In3Sb4Se3 in P-3m1, no. 164 by r2SCAN → net magnetic moment μ 0.00 μ_B/atom
TaMnNi in Imma, no. 74 by r2SCAN → net magnetic moment μ 0.00 μ_B/atom
CuBe in P2_13, no. 198 by r2SCAN → net magnetic moment μ 0.00 μ_B/atom
YMg4Te6 in P-3m1 by r2SCAN (remark: the magnetic order is undecided) → net magnetic moment μ 0.09 μ_B/atom
SrRhF6 in Fm-3m by r2SCAN → net magnetic moment μ 0.00 μ_B/atom
MgAuSb in F-43m, no. 216 by r2SCAN → net magnetic moment μ 0.00 μ_B/atom
Sc2Mg3In in Fmmm, no. 69 by r2SCAN → net magnetic moment μ 0.14 μ_B/atom
CsCeIn2Br6 in R3, no. 146 by r2SCAN+U → net magnetic moment μ 0.10 μ_B/atom
VCo4Ga3 in I4/mmm, no. 139 by r2SCAN → net magnetic moment μ 0.00 μ_B/atom
ZrRuB in Pmma, no. 51 by PBEsol → net magnetic moment μ 0.00 μ_B/atom
Fe5B2Si in I4/mcm by MS-B86bl → net magnetic moment μ 1.18 μ_B/atom [experimental value: saturation moment per atom = 1.133 μB (tetragonal Cr5B3 type, ceramic, 5 K, SQUID magnetometry)]
Ta18PdGe11 in C2, no. 5 by r2SCAN → net magnetic moment μ 0.00 μ_B/atom
Fr2CaZn3F12 in R-3m, no. 166 by r2SCAN → net magnetic moment μ 0.11 μ_B/atom
Fe2Mn in C2/m, no. 12, uniaxial strain ∥ [010]: -1.5% by PBEsol → net magnetic moment μ 0.00 μ_B/atom
HfPt2 in Cmcm, no. 63 by r2SCAN+rVV10 → net magnetic moment μ 0.00 μ_B/atom
Lu2W2O9 in Cmce, no. 64 by r2SCANh → net magnetic moment μ 0.00 μ_B/atom